Within r2SCAN meta-GGA, tetragonal Ta4VCrFe2 [P4/mmm] (remark: doubtful: the cells may be in different spin or electronic states, so their differences needn't come from the stated change) is found to have a mixing energy relative to Ta2CrFe and Ta2VFe in the Pm-3m structure of -1.510 meV atom⁻¹.
Within r2SCAN meta-GGA, rhombohedral Sr7Zr(BO3)6 [R-3] is found to have an average vibrational frequency of the strontium atoms of 131 cm^-1, an average vibrational frequency of the zirconium atoms of 238 cm^-1, an average vibrational frequency of the boron atoms of 896 cm^-1 and an average vibrational frequency of the oxygen atoms of 456 cm^-1.
La3Pt4Al4 [Immm] was studied in r2SCAN meta-GGA, where its reflectivity for light of wavelength 450 nm equals 46 %, its reflectivity for light of wavelength 550 nm equals 46 %, its reflectivity for light of wavelength 633 nm equals 54 % and its reflectivity for light of wavelength 650 nm equals 55 %.
trigonal Rb3Ag2HgCl9 [P-3m1] was studied in r²SCAN+rVV10, where its product of resistivity and electron mean free path along the least favourable axis equals 50.3 ×10⁻¹⁶ Ω m².
Within r²SCAN+rVV10, C12H10N2O [Pc] is found to have an electron effective mass along b of 2.4 m₀, a me* (⊥ ab) of 2.8 m₀ and an effective mass of electrons along the crystallographic a axis of 7.7 m₀.
A-type yttrium sesquioxide [P-3m1] was studied in DFT-LDA, where its volume per atom equals 12.9 Å^3/atom. When Y2O3 (Ia-3) is measured, the volume is 14.81 Å³/atom (diffraction).
Within r2SCAN meta-GGA, tetragonal ScGeNbO6 [P42nm] (at a temperature of 300 K) is found to have a frequency at 50% cumulative lattice thermal conductivity for 100 nm grains of 115 cm^-1 and a frequency at 90% cumulative lattice thermal conductivity for 100 nm grains of 284 cm^-1.
trigonal Ca3Fe3SbSi2O14 [P321] was studied in r²SCAN+U, where its volume per atom equals 12.6 Å^3/atom.
alpha-Hg3S2Cl2 [I213] was studied in r²SCAN+rVV10, where its phonon cut-off frequency ν_max equals 321 cm^-1, its highest Γ-point LO phonon wavenumber equals 321 cm^-1, its first moment of the normalized phonon density of states equals 142 cm^-1, its first-moment Debye temperature equals 272 K, its maximum phonon gap equals 98 cm^-1 and its energy of zero-point lattice vibrations equals 26.4 meV atom⁻¹.
Within GGA-PBEsol, cubic Li7Zn [Fm-3m] is found to have a min. optical phonon freq. at Γ (imag. as negative) of 85.86 cm^-1, an electron-phonon coupling strength λ of 0.518 and a conduction-electron mean free path at room temperature of 6.554 nm.
Within r2SCAN meta-GGA, tetragonal LaAu2Zn2 [I4/mmm] is found to have an elastic modulus c11 of 106 GPa, an elastic modulus c12 of 82.7 GPa, an elastic modulus c13 of 86.1 GPa, an elastic modulus c33 of 120 GPa, an elastic modulus c44 of 29.0 GPa and an elastic modulus c66 of 11.1 GPa.
The point defect F_S in monoclinic K3VO3S [P21/m] was studied in r²SCAN with HSE06 band edges, where its zero-phonon line for hole capture in charge state 0 equals 3.11 eV, its relaxation energy for hole capture in charge state 0 equals 1.39 eV, its mean phonon energy ħω for hole capture at q = 0 equals 63 meV, its Huang–Rhys factor S (lower bound, hole capture, q = 0) equals 22.2, its classical barrier for nonradiative hole capture in charge state 0 equals 0.53 eV and its PL peak position for radiative hole capture by the 0 charge state equals 1.72 eV.
orthorhombic RaAg2GeSe4 [I222] was studied in r²SCAN+rVV10 shifted to the HSE06 gap, where its computed blueshift of the absorption onset from the bandgap equals 1.32 eV, its direct absorption onset at α = 10 μm⁻¹ equals 3.02 eV, its α_dir(589 nm) equals 0.47 per μm and its maximum theoretical PV efficiency for a 0.5-micrometer-thick absorber (direct absorption only) equals 10.3 %.
P63/mmc Cd(0001) on P-3m1 HfS2(0001) was studied in r²SCAN+rVV10 with HSE06 band edges (remark: this method failed a lab check: a barrier's change between two metals on one substrate), where its Schottky barrier Φn equals 0.24 eV and its Schottky barrier Φp equals 1.60 eV.
P4/mbm RbAlF4(001)/Fm-3m PbTe(100) was studied in r²SCAN+rVV10, where its work of separation equals 0.138 J m-2, its minimum distance across the interface d_min equals 3.69 Å and its interface dipole barrier equals -0.208 eV.
Within r²SCAN+rVV10, 4Hb-TaS2 [P63/mmc] is found to have a Fermi-level DOS projected onto Ta 5d orbitals (per eV per Ta atom) of 0.87 and a Fermi-level DOS projected onto S 3p orbitals (per eV per S atom) of 0.14.
Within PET-OMat-S (machine-learned potential), hexagonal AgAu2Al [P63/mmc] is found to have a min. optical phonon freq. at Γ (imag. as negative) of -26.43 cm^-1.
hexagonal Bi2Ge3O9 [P63/m] was studied in r²SCAN with spin-orbit coupling, where its valence-band-edge spin splitting calculated with r²SCAN equals 0.000 meV, its VBM k-linear spin-splitting strength (r2SCAN+SOC) equals 0.00 eV Å, its Rashba-like share of the spin pattern at the top of the valence band (r2SCAN meta-GGA) equals 0.00 %, its r²SCAN spin-splitting energy ΔE at the CBM equals 0.000 meV and its coefficient of the k-linear term in the conduction-band-edge spin splitting calculated with r2SCAN equals 0.00 eV Å.
Within r2SCAN meta-GGA, Mg5Ga [P-6m2] is found to have a Re(ε) at 633 nm of -33 and a dielectric loss factor ε″ at 633 nm wavelength of 14.
Within r2SCAN meta-GGA, Ca8Au2Sn [C2/m] is found to have an ε2^inter(0.5 eV) of 48, an ε2^inter(0.75 eV) of 46, an ε2^inter(1 eV) of 35, an ε2^inter(1.25 eV) of 25, an ε2^inter(1.5 eV) of 20 and an ε2^inter(2 eV) of 11.
Within r²SCAN+rVV10, orthorhombic CsGdHgSe3 [Cmcm] is found to have an average on-site IFC (Cs) of 26 N/m, an average on-site IFC (Gd) of 101 N/m, an average on-site IFC (Hg) of 85 N/m and an average on-site IFC (Se) of 89 N/m.
BiNb2O6 [C2/m] was studied in r2SCAN meta-GGA, where its computed electronic band gap Eg with SOC included equals 0.00 eV.
Within r²SCAN+rVV10 and r²SCAN, hexagonal platinum disulphide (PtS2) [P63mc] is found to have a most intense Raman peak of 346 cm^-1, a % of total integrated Raman intensity in the dominant peak of 40, a Raman efficiency (strongest line) of 17000 ×10⁻⁹ per cm per sr, a total Raman scattering efficiency of 42000 ×10⁻⁹ per cm per sr and an orientationally averaged clamped-ion permittivity of 12.46.
Within r2SCAN meta-GGA, trigonal BaPdBiO6 [P312] is found to have a ΔEf of -1.18 eV per atom.